LBO (LiB3O5): calculated and measured properties

Band gap
- calculated, LDA: 6.27 eV
- calculated, PBE: 6.38 eV
- calculated, r2SCAN: 7.16 eV
- calculated, DD-RSH-CAM, on the r2SCAN structure: 11.06 eV
- calculated, CAM-B3LYP, on the r2SCAN structure: 11.61 eV
- calculated, GLLB-SC, on the r2SCAN structure: 10.74 eV
- calculated, HSE06: 8.35 eV
- calculated, LC-ωPBE, on the r2SCAN structure: 14.09 eV
- calculated, PBEsol: 6.35 eV
- calculated, r2SCANh: 8.12 eV
- calculated, DD-RSH-CAM: 11.06 eV
- calculated, PBEsol with ACBN0's U's, on the r2SCAN structure: 9.01 eV
- calculated, LAK, on the r2SCAN structure: 7.16 eV
- calculated, MS2: 6.91 eV
- measured: 7.75 eV (298 K, direct)
- measured: 7.78 eV (298 K, direct)
- measured: 8.0 eV (optical gap, single crystal, absorption edge at 155 nm)

Volume
- calculated, r2SCAN+D3: 8.77 Å³/atom
- calculated, SCAN: 8.81 Å³/atom
- calculated, PBEsol: 8.94 Å³/atom
- calculated, MS2: 8.84 Å³/atom
- calculated, r2SCANh: 8.81 Å³/atom
- calculated, BLYP: 9.38 Å³/atom
- calculated, HSE06: 8.93 Å³/atom
- calculated, PET-OMATPES (a learned potential that was trained on r2SCAN), at its own relaxed structure and not DFT's: 8.82 Å³/atom
- calculated, BEEF-vdW: 9.2 Å³/atom
- calculated, HSE06+D3: 8.72 Å³/atom
- calculated, PET-OMat (a learned potential that was trained on PBE), at its own relaxed structure and not DFT's: 9.21 Å³/atom
- calculated, PBE0: 8.92 Å³/atom
- calculated, PBE: 9.2 Å³/atom
- calculated, LDA: 8.57 Å³/atom
- measured: 9.02 Å³/atom (148 K, diffraction)
- measured: 8.90 Å³/atom (293 K, diffraction)
- measured: 8.98 Å³/atom (123 K, diffraction)
- measured: 8.91 Å³/atom (273 K, diffraction)

Density
- calculated, r2SCANh: 2.5 g/cm³
- calculated, r2SCAN+rVV10: 2.51 g/cm³
- calculated, HSE06: 2.47 g/cm³
- calculated, r2SCAN: 2.48 g/cm³
- measured: 2.47 g/cm³ (single crystal, X-ray density, X-ray diffraction)
- measured: 2.4 g/cm³ (single crystal)
- measured: 2.474 g/cm³ (single crystal)

Lattice thermal conductivity at 300 K
- calculated, r2SCAN: 5.7 W/(m K)
- calculated, Boltzmann equation in r2SCAN: 5.72 W/(m K)
- calculated, Boltzmann equation in PET-MAD, on a structure that the potential relaxed and DFT didn't, by the Boltzmann equation in a learned potential: 4.74 W/(m K)
- measured: 3.5 W/(m K) (thermal conductivity, single crystal)

Thermal expansion at 300 K
- calculated, r2SCAN, quasi-harmonic to first order: 7.6 10⁻⁶/K
- calculated, r2SCAN: 7.8 10⁻⁶/K
- measured: -71 10⁻⁶/K (minimum principal value, strongly anisotropic)
- measured: 101 10⁻⁶/K (maximum principal value, strongly anisotropic)

Static dielectric constant
- calculated, r2SCAN: 5.55
- calculated, r2SCANh: 5.5
- measured: 7 (single crystal, along y, 298 K, at 1 kHz, approximate, loss 0.05)
- measured: 10 (single crystal, along x, 298 K, at 1 kHz, approximate, loss 0.1)

Heat capacity at 300 K
- calculated, r2SCAN, quasi-harmonic to first order, at constant pressure, with the electrons' part, if any: 117.9 J/(K mol LiB3O5)
- measured: 126.5 J/(mol K) (heat capacity, single crystal, 298 K)

Formation energy
- calculated, B3LYP: -2.65 eV/atom
- calculated, PET-OMATPES (a learned potential that was trained on r2SCAN), at its own relaxed structure and not DFT's: -2.579 eV/atom
- calculated, HSEsol: -2.582 eV/atom
- calculated, PBE: -2.414 eV/atom
- calculated, HSE06: -2.519 eV/atom
- calculated, MS2: -2.466 eV/atom
- calculated, BLYP: -2.535 eV/atom
- calculated, PBEsol: -2.478 eV/atom
- calculated, PBE0: -2.52 eV/atom
- calculated, optB86b-vdW: -2.537 eV/atom
- calculated, LDA: -2.716 eV/atom
- calculated, r2SCAN: -2.587 eV/atom
- calculated, r2SCAN0: -2.641 eV/atom
- calculated, PBE+D3: -2.443 eV/atom
- measured: -1113.7 kcal/mol for Li2B6O10, or -2.683 eV/atom (formation enthalpy, polycrystal, 298 K, solution calorimetry)
- measured: -2335.9 kJ/mol, or -2.69 eV/atom (formation enthalpy, orthorhombic, 298 K)